{"formula": "La-Au compound LaAu₅", "sg": "F4̄3m", "xc": "r2SCAN", "ρ [g/cc]": 15.26, "energy of cohesion [eV/atom]": 4.04, "N(EF) [per eV per atom]": 0.51}
{"formula": "UNiSbN", "sg": "P4/nmm", "xc": "r2SCAN+rVV10", "net magnetic moment μ [Bohr magnetons per atom]": 0.00}
{"formula": "CoOsO₂Cl₄", "sg": "C2/m", "xc": "r2SCAN", "calculated energy band gap [eV]": 2.00}
{"formula": "bcc tantalum metal", "xc": "PBEsol", "remark": "doubtful", "electrical resistivity at 300 K [micro-ohm cm]": 12.5, "lab value": "resistivity = 13 μΩ cm (bcc, bulk)"}
{"formula": "neodymium nickel arsenide NdNi₂As₂", "sg": "I4/mmm", "xc": "r2SCAN", "ΔEf [eV/atom]": -0.87}
{"formula": "manganese zirconium vanadium oxide MnZrV₂O₈", "sg": "I4̄m2", "case": "element: Mn", "xc": "PBEsol+U+V", "mean linear-response U [eV]": 6.78, "linear-response inter-site V averaged over the ligands [eV]": 0.96, "PBEsol+U+V d-orbital weight at the VBM [%]": 16}
{"formula": "bismuth(III) phosphate", "sg": "P4/nbm", "xc": "r2SCAN", "net magnetic moment μ [Bohr magnetons per atom]": 0.00}
{"formula": "sodium tetrasilicate", "sg": "P1", "xc": "r2SCAN", "net magnetic moment μ [Bohr magnetons per atom]": 0.00}
{"formula": "sodium lithium copper sulfide Na₂LiCuS₂", "sg": "P4/nmm", "xc": "r2SCAN", "ρ [g/cc]": 2.95, "energy of cohesion [eV/atom]": 3.34}
{"formula": "sodium bismuth sulfide", "sg": "R3̄m", "xc": "HSE06+D3", "net magnetic moment μ [Bohr magnetons per atom]": 0.00}
{"formula": "lithium magnesium manganese sulfide LiMgMn₂S₄", "sg": "Pmn2₁", "xc": "r2SCAN", "remark": "the magnetic order is undecided", "net magnetic moment μ [Bohr magnetons per atom]": 0.00}
{"formula": "Si2O3(OH)2", "sg": "C2", "xc": "r2SCAN", "r2SCAN high-frequency relative permittivity": 2.25}
{"formula": "sodium indium sulfide NaIn₂S₃", "sg": "P3̄m1", "xc": "r2SCAN+rVV10", "volume per atom [Å^3/atom]": 21.0}
{"formula": "rubidium gadolinium fluoride Rb₃GdF₆", "sg": "P2₁/c", "xc": "r2SCAN+rVV10", "remark": "the magnetic order is undecided", "maximum local moment m_max [Bohr magnetons]": 6.83, "volume magnetization μ0M [T]": 0.39, "lowest energy among non-FM spin configurations, referenced to FM [meV per magnetic atom]": 0.0}
{"formula": "trigonal magnesium antimonide", "case": "-1.5% axial strain in the [112̄0] direction", "xc": "PET-MAD-S 1.6+D3(BJ) (machine-learned potential)", "lowest q = 0 optical phonon frequency ν_opt (minus sign if imaginary) [cm-1]": 79.90}
{"formula": "SnHSI", "sg": "C2/m", "xc": "r2SCAN", "Vzz(I) [10²¹ V/m²]": 26.23, "asymmetry parameter of the electric field gradient at the iodine site": 0.29, "highest ¹²⁷I nuclear quadrupole resonance (NQR) frequency [MHz]": 128.8}
{"formula": "cesium rubidium oxide CsRbO", "sg": "R3m", "xc": "AFQMC on cohesion (against r2SCAN)", "AFQMC correction to E_coh [eV/atom]": 0.02}
{"formula": "SbGaSe₂Te", "sg": "R3m", "case": "2D sheet, 1-layer", "xc": "revPBE+D3(BJ)", "remark": "doubtful", "surface electron affinity [eV]": 4.16}
{"formula": "manganese lead antimonide Mn₄PbSb₃", "sg": "P6₃/mmc", "xc": "r2SCAN", "energy gain of noncollinear order over the lowest collinear state [meV per magnetic atom]": 0.0, "stabilisation energy of non-collinear magnetic order at fixed crystal structure [meV per magnetic atom]": 0.0, "noncoplanar energy gain ΔE vs. the lowest collinear or coplanar spin arrangement [meV per magnetic atom]": 0.0, "energy gain of the lowest magnetic state found (collinear or noncollinear) over the trial's own order [meV per magnetic atom]": 0.0, "net magnetisation per magnetic atom with non-collinear spins allowed [Bohr magnetons]": 3.70, "magnetisation μ₀M with spins free to rotate [T]": 0.98}
{"formula": "2:1 mixed CN/CCH monolayer on the carbon face of cubic (3C) SiC(111) at a strain of −1%", "xc": "r2SCAN", "ionization potential (IP) [eV]": 8.81, "surface electron affinity [eV]": 7.16}
{"formula": "Pt₄P₇Sb", "sg": "R3", "xc": "PBEsol", "electron effective mass [m0]": 0.21}
{"formula": "CsCl-type ruthenium aluminide", "case": "-3% (001) biaxial strain", "xc": "PET-OMAD-S (machine-learned potential)", "total energy per atom referenced to zero strain [meV/atom]": 22.31, "half-trace of the in-plane stress tensor (compression negative) [GPa]": -9.500}
{"formula": "galena (lead(II) sulfide)", "case": "+3.6% (001) biaxial strain", "xc": "PET-MAD-S 1.6 (machine-learned potential)", "total energy per atom referenced to zero strain [meV/atom]": 27.66, "half-trace of the in-plane stress tensor (compression negative) [GPa]": 4.177}
{"formula": "Fe3CrO6", "sg": "Cm", "xc": "r2SCAN+U", "ρ [g/cc]": 4.77, "energy relative to the most stable decomposition products [meV/atom]": 67}
{"formula": "InGaP2", "sg": "Pmn21", "case": "-2.25% biaxial strain in the (001) plane, other dimensions held", "xc": "r2SCAN", "static dielectric constant": 11.6}
{"formula": "Li₂SnTeO₆", "sg": "R3", "xc": "HSE06", "calculated lowest direct bandgap [eV]": 3.92, "ρ [g/cc]": 5.76, "energy relative to the most stable decomposition products [meV/atom]": 24, "lab value": "Li2SnTeO6 (Pnn2): band gap = 4.0 eV"}
{"formula": "PtIn2", "sg": "Fm-3m", "xc": "PET-OMAD-S (machine-learned potential)", "remark": "without LO-TO splitting", "top zone-centre optical mode [cm-1]": 137}
{"formula": "lithium beryllium arsenide LiBeAs", "sg": "P4/nmm", "case": "temperature: 300", "xc": "PET-OMAD, anharmonic (SCPH), on a structure that the potential relaxed and DFT didn't", "static ω_min in the supercell (SCPH, ML potential, T = 300 K) [cm-1]": 56, "lowest cell-doubling ω_static (SCPH, 300 K, MLIP) [cm-1]": 56, "σ^A(300 K) from SCPH using an ML potential": 0.26, "vibrational free energy at room temperature from SCPH with a machine-learned potential [meV/atom]": 20.4, "onset temperature of phonon stability (SCPH, ML potential) [K]": 0.0}
{"formula": "NaLiS", "sg": "P-62m", "xc": "r2SCAN", "ρ [g/cc]": 2.00, "energy relative to the most stable decomposition products [meV/atom]": 42, "energy of cohesion [eV/atom]": 3.23}
{"formula": "hafnium tin oxide HfSnO₄", "sg": "Cmmm", "case": "(010) slab, film 6.8 angstroms in thickness", "xc": "PBEsol", "valence band maximum below the vacuum level [eV]": 7.59}
{"formula": "HfZrSeS5", "case": "sheet", "xc": "LDA", "remark": "doubtful", "valence band maximum below the vacuum level [eV]": 5.81}
{"formula": "yttrium nickel rhodium silicide YNi₃Rh₂Si₃", "sg": "Cmcm", "xc": "r2SCAN", "volume per atom [Å^3/atom]": 14.3}